* Ta₃TiO₆ [R3̄, #148], T = 600 K: r²SCAN+U lattice thermal conductivity along the a axis 4.6 W/m-K, LTC along the b-axis 4.6 W/m-K, lattice part of the thermal conductivity along c 5.6 W/m-K
* defect chalcopyrite cadmium indium telluride, T = 300 K: r²SCAN+rVV10 κL 2.7 W/m-K, κL (isotopically pure) 2.7 W/m-K, lattice thermal conductivity at a grain size of 100 nm 1.6 W/m-K, phononic thermal diffusivity 2.3 mm²/s, heat capacity at constant volume (Cv) 1.14 MJ/(m³ K), heat-capacity-weighted anharmonic phonon linewidth as a percentage of frequency 1.2; vs experiment: thermal conductivity 1.2 W/(m K) (300 K)
* PbCl2-type thorium disulfide [Pnma, #62], T = 600 K: DFT (r2SCAN) lattice thermal conductivity along the a axis 1.4 W/m-K, LTC along the b-axis 1.3 W/m-K, lattice part of the thermal conductivity along c 1.1 W/m-K